DFT results

Calculations on a neutral Au vacancy in Ca3Au2AgIn3 in P31m (27-atom cell) with r2SCAN+D3(BJ)+SOC yield a mean density of states in a window of roughly ±0.4 eV centred on EF of 0.483 states/eV per atom.

Calculations on orthorhombic H3O6RbSe2 in P2_12_12_1, No. 19 with BEEF-vdW yield a unit cell dimension a of 6.130 Å, a unit cell dimension b of 6.660 Å and a unit-cell parameter c of 18.434 Å. Measurements on it find a = 5.899, b = 6.243, c = 17.909 Å (diffraction, on the paper's own axes).

Calculations on hexagonal tungsten in P6_3/mmc, No. 194 with DFT (r2SCAN) yield a calculated band gap Eg of 0.0 eV. When W (phase not stated) is measured, the band gap is 0 eV (a metal, no gap).

Calculations on Ag2CdGeS4 in Pc with the study of doping limits (r2SCAN+rVV10, against HSE06's band edges) yield an n-type doping limit below the conduction band minimum of 0.48 eV and a p-type Fermi level limit above Ev of 0.48 eV.

With r2SCAN+D4, we obtain for orthorhombic AsSbTe3 in Pnma, No. 62 a bulk modulus B of 24 GPa.

With MACE-MPA-0 (machine-learned potential), we obtain for monoclinic Cu2S2Se2SiZn in C2, No. 5 a cell volume per atom of 20 Å³/atom.

With r2SCAN+rVV10, we obtain for rhombohedral BrMo3S3 in R-3, No. 148 a net magnetization of 0.0 Bohr magnetons per atom.

With DFT (r2SCAN), we obtain for rhombohedral Ti-Fe-Zn compound Ti6Fe7Zn5 in R-3m, No. 166 (temperature: 600, phases: crystal) a V_cryst (AIMD, 600 K) of 14.16 Å³/atom.

Calculations on rhombohedral HgMg4Se2Te3 in R3m, No. 160 with DFT-PBEsol (remark: without LO-TO splitting) yield a highest Γ-point phonon frequency of 290 cm^-1.

Calculations on the (010) surface plane of orthorhombic barium strontium oxide (Ba2SrO3) in Fddd, No. 70 (top layer Ba2SrO3, then Ba2SrO3, from the bulk band edges) with hybrid DFT (HSE06) yield a surface electron affinity χ of 0.4 eV.

With r2SCAN+rVV10, we obtain for melt-quenched amorphous (ZrO2)0.588(La2O3)0.176(HfO2)0.235 (remark: a learned potential made the glass) a density of 6.52 g/cm3.

With DFT (r2SCAN), we obtain for Al on the Ge site (Al_Ge) in alpha-ThSi2-type lanthanum digermanide in I4_1/amd, No. 141 (site fraction 1/20) a substitution energy E_sub of 0.0 eV.

With DFT (r2SCAN), we obtain for tetragonal Y-Mg-Pt compound YMg4Pt15 in P4/mmm, No. 123 a N_4d(EF) of Y in states/(eV·Y atom) of 0.42 and a N_5d(EF) of Pt in states/(eV·Pt atom) of 0.90.

Calculations on monoclinic CrO7P2 in P2_1/c, No. 14 with r2SCAN+U yield a ⟨q_Bader⟩(Cr) of 2.22 e, a ⟨q_Bader⟩(P) of 3.90 e and a ⟨q_Bader⟩(O) of -1.43 e.

With DFT (r2SCAN), we obtain for orthorhombic Ba-Mg-Sn compound BaMgSn2 in Pnma, No. 62 a Mg quadrupolar coupling magnitude of 3.08 MHz and a Mg NQR frequency ν_NQR (highest line) of 0.896 MHz.

With HSE06 with spin–orbit coupling, we obtain for p-type carriers in monoclinic barium bismuth oxide (Ba4Bi2O) in P2_1/m, No. 11 a Seebeck coefficient S at T = 900 K and doping concentration 1e+18 cm⁻³ of 70 μV K⁻¹, a Seebeck coefficient S at T = 900 K and doping concentration 1e+19 cm⁻³ of 378 μV K⁻¹, a Seebeck coefficient S at T = 900 K and doping concentration 1e+20 cm⁻³ of 212 μV K⁻¹ and a Seebeck coefficient S at T = 900 K and doping concentration 1e+21 cm⁻³ of 59 μV K⁻¹.